First-principles data

At the DFT-r2SCAN level, LaNiRuAs2 (P4/nmm) shows a volume of 17.6 Å³/atom.

At the DFT-r2SCAN level, BKNa2O3 (Pmmn, No. 59) shows a volume of 13.2 Å³/atom. Experiment gives it a volume of 13.45 Å³/atom (diffraction).

According to DFT-r2SCAN, Al3Ge2La3Pt (P-62m, No. 189) has a volume of 22.8 Å³/atom.

According to DFT-r2SCAN, Au5GaSr (I-4m2, No. 119) has a volume of 19.8 Å³/atom.

At the DFT-HSE06 level, Fe3As (P63/mmc) shows a volume of 13.1 Å³/atom.

According to DFT-r2SCAN, PdPtSi2 (P21/m, No. 11) (-2% equibiaxial strain in (100)) has a volume of 14.7 Å³/atom.

According to DFT-r2SCAN, scheelite-type thorium orthogermanate has a volume of 12.8 Å³/atom. Experiment gives ThGeO4 (I41/amd) a volume of 14.24 Å³/atom (diffraction).

According to DFT-r2SCAN, Ge4InLa2Ni3 (P-4m2, No. 115) has a volume of 18.4 Å³/atom.

At the r²SCAN+rVV10 level, CaCeV2O8 (I-4m2) shows a volume of 13.6 Å³/atom.

According to r²SCAN+U, GeNiO5Ru (P-1, No. 2) has a volume of 11.0 Å³/atom.

According to DFT-r2SCAN, CrPt5Sb (P4/mmm, No. 123) has a volume of 16.8 Å³/atom.

According to PET-OMat-S (machine-learned potential), AlCo2Cu5 (C2/m) has a volume of 11.7 Å³/atom.

At the DFT-r2SCAN level, Cr7S6SbSe2Zn2 (P-31m, No. 162) shows a volume of 17.6 Å³/atom.

According to PET-OMat-S (machine-learned potential), Nb2Pd7 (C2/m, No. 12) has a volume of 16.1 Å³/atom.

At the AM05 level, fcc elemental rhodium (+1% equibiaxial strain in (110)) shows a volume of 13.6 Å³/atom. Experiment gives unstrained Rh (Fm-3m) a volume of 13.75 Å³/atom (diffraction).

According to r²SCAN+rVV10, Ca3PbBr6Cl2 (C2/m) has a volume of 31.5 Å³/atom.

At the DFT-PBEsol level, Ag2CuS4Sn (Fmm2, No. 42) shows a volume of 21.4 Å³/atom.

At the DFT-r2SCAN level, BiVO4 (P-4) shows a volume of 13.0 Å³/atom. In the lab, BiVO4 (Pbcn) shows a volume of 13.51 Å³/atom (diffraction).

According to DFT-r2SCAN, pachnolite (NaCaAlF6·H2O) has a volume of 10.2 Å³/atom. In the lab, NaCaAlH2OF6 (P21/c) shows a volume of 10.29 Å³/atom (diffraction).

According to DFT-r2SCAN, Ga9Ni13 (C2/m, No. 12) has a volume of 11.9 Å³/atom. Experimentally, Ga9Ni13 (C2/m) has a volume of 12.32 Å³/atom (diffraction).

At the r²SCAN+U level, CoCO3 (Cmcm) shows a volume of 9.8 Å³/atom. Experimentally, CoCO3 (R-3c) has a volume of 9.39 Å³/atom (diffraction).

At the DFT-PBEsol level, RuAl5 (P2/m) shows a volume of 14.9 Å³/atom.

According to PET-OMat-S (machine-learned potential), W2Nb (Cmmm) has a volume of 16.8 Å³/atom.

According to DFT-r2SCAN, CSi7 (I-42m, No. 121) has a volume of 17.2 Å³/atom.